First-principles data

Au2CsAs (R-3m) was studied in DFT (r2SCAN), where its atomic volume equals 37.6 Å^3/atom.
Within DFT (PBE), cubic boron monoarsenide (F-43m) (external pressure of 12 GPa) is found to have an atomic volume of 12.9 Å^3/atom. As measured, BAs (F-43m) at ambient pressure has a volume of 13.63 Å³/atom (diffraction).